[DFT (PBEsol)] trigonal SSeTe4Zn6 (P3m1, no. 156): direction-averaged hole mass mh (harmonic mean) = 0.233 mₑ, GH = 24.81 GPa, aggregate Young's modulus Y (VRH) = 64.67 GPa, elastic stiffness c11 = 88.95 GPa, elastic stiffness c12 = 40.16 GPa
[HSE06 hybrid DFT] monoclinic Ag2Al2STe3 (C2, no. 5): calculated smallest valence-to-conduction band separation at the same k-point = 2.16 eV
[r2SCAN meta-GGA] orthorhombic HfSiTa2 (Cmcm, no. 63): Im ε_inter at ħω = 3 eV = 14, Im ε_inter at ħω = 5 eV = 10
[r2SCAN+rVV10 shifted to the HSE06 gap] zero-dimensional perovskite tetracesium lead hexabromide (R-3c, no. 167): static index of refraction (electronic only) = 1.79, optical dielectric constant = 3.22, refractive index at 589 nm = 1.84, optical birefringence (λ → ∞) = 0.010, birefringence value (Δn) at λ = 589 nm = 0.010, νd = 23
[PET-MAD-S 1.6 (machine-learned potential)] triclinic Cd5Se3Te4Zn2 (P1, no. 1), neutral missing Te atom (site 1 of 4), pure-element reservoirs, 28-atom supercell: formation energy = 2.88 eV
[r2SCAN+U shifted to the HSE06 gap] trigonal CaCl6NaU (P-31c, no. 163): optical absorption edge at 1 μm⁻¹ (direct transitions only) = 3.17 eV, calculated absorption onset relative to the band gap = 0.01 eV, optical absorption edge at 10 μm⁻¹ (direct transitions only) = 3.59 eV, α_direct at λ = 589 nm = 0.00 per μm, maximum theoretical PV efficiency for a 0.5-micrometer-thick absorber (direct absorption only) = 2.8 %
[r2SCAN+rVV10] SnF4 (Cmmm), 119Sn Mössbauer spectrum: tin isomer shift referenced to SnO2 or CaSnO3 = -0.10 mm/s, quadrupole splitting (QS) at the Sn site = 2.17 mm/s, electric field gradient Vzz at Sn = -23.3 ×10²¹ V/m², tin electric field gradient (EFG) asymmetry parameter = 0.89
[DFT-LDA] tetragonal OPb2SnSr (P4/mmm, no. 123), with the lattice vectors of Ba2SrSnO (remark: doubtful): N(E) within ~0.2 eV of EF = 0.265 states/eV per atom
[r2SCAN meta-GGA] LiYAuGa (F-43m): formation energy from the elements = -0.67 eV/atom
[r2SCAN+rVV10] monoclinic Ba3Bi4Zn2 (C2/m, no. 12): optical reflectivity R at 450 nm = 49 %, optical reflectivity R at 550 nm = 48 %, optical reflectivity R at 633 nm = 41 %, optical reflectivity R at 650 nm = 40 %
[HSE06 hybrid DFT] trigonal B2F2O3Sn (P31m, no. 157): calculated smallest valence-to-conduction band separation at the same k-point = 5.95 eV, calculated Eg^SOC = 5.71 eV [experiment: band gap = 5.1 eV (powder, UV-vis reflectance)]
[r2SCAN+rVV10] monolayer BiOCl on 1T-TaS2: unrelaxed work of separation W_sep = 0.232 J m-2, equilibrium interlayer distance deq = 3.19 angstrom, work function Φ of the contact = 5.20 eV
[r2SCAN+rVV10] monoclinic ordered Sr0.5Ca2.5P2 (C2/m, no. 12): electric field gradient Vzz at Sr = 8.88 ×10²¹ V/m², strontium electric field gradient (EFG) asymmetry parameter = 0.41, magnitude of the Sr quadrupole coupling constant = 65.5 MHz, max. NQR freq. (Sr) = 10.8 MHz
[SOGGA11] tetragonal Fe6InSb (P4/mmm, no. 123), (001) in-plane biaxial strain of +3.6%: net spin moment = 1.84 μB/atom
[r2SCAN+rVV10] tetragonal AuBr3Cs perovskite (I4/mmm, no. 139) (remark: without LO-TO splitting): highest phonon wavenumber at q = 0 (without LO–TO splitting) = 235 cm-1
[HSE06 hybrid DFT] triclinic Ba3Nb2O18P4 (P-1, no. 2), (001) surface plane, O termination above BaO, from the bulk band edges: CBM depth below vacuum = 2.50 eV
[band alignment (HSE06, as a correction to r2SCAN+rVV10)] monoclinic C5Mg3Mn2N10 (C2/m, no. 12), (100) surface plane, against: CdTe: HSE06 conduction band offset relative to CdTe for the most stable surface = 2.61 eV, VBO for holes coming from CdTe (HSE06, most stable face) = -0.39 eV, barrier height min(Φe, Φh) from CdTe at the HSE06 level = -0.39 eV
[r2SCAN meta-GGA] Ba3ZnRu2O9 (P63/mmc), at 600 K: grain-interior phonon thermal conductivity parallel to a at 100 nm grain size = 1.5 W/mK, intragrain lattice thermal conductivity along b for a grain size of 100 nm = 1.5 W/mK, intragrain lattice thermal conductivity along c for a grain size of 100 nm = 1.6 W/mK
[r2SCAN+rVV10] Au4Sb2Te3 (C2/m): Au–Te nearest-neighbor distance = 2.74 angstrom, Au–Sb nearest-neighbor distance = 2.79 angstrom
[r2SCAN+rVV10] anti-Th3P4-type Bi3Tb4, (211) surface plane, Tb termination above Bi: electron work function = 2.59 eV
[r2SCAN+rVV10] HgGeS (Pmmn): Im ε_inter at ħω = 0.5 eV = 0.01, Im ε_inter at ħω = 0.75 eV = 0.05, Im ε_inter at ħω = 1 eV = 6.0, Im ε_inter at ħω = 1.25 eV = 8.6, Im ε_inter at ħω = 1.5 eV = 7.4, Im ε_inter at ħω = 2 eV = 22
[r2SCAN+rVV10 with HSE06 band edges] P4/nmm PrOBr (001)/Fm-3m NiO (100) heterointerface (remark: 4f levels left out): valence band step from NiO to PrOBr = -2.19 eV, conduction band step from NiO to PrOBr = -1.44 eV
[r2SCAN meta-GGA] Mg2Sc3TiS8 (R-3m): electric field gradient Vzz at Mg = 0.182 ×10²¹ V/m², magnesium electric field gradient (EFG) asymmetry parameter = 0.00, magnitude of the Mg quadrupole coupling constant = 0.876 MHz, max. NQR freq. (Mg) = 0.263 MHz, electric field gradient Vzz at Sc = -0.43 ×10²¹ V/m², scandium electric field gradient (EFG) asymmetry parameter = 0.51
[r2SCAN meta-GGA] orthorhombic K2O5OsSr (Immm, no. 71): ΔE_hull = 34 meV atom⁻¹, E_coh = 4.74 eV/atom, crystallographic density Dx = 5.28 g/cm3, SOC-corrected formation energy = -1.876 eV/atom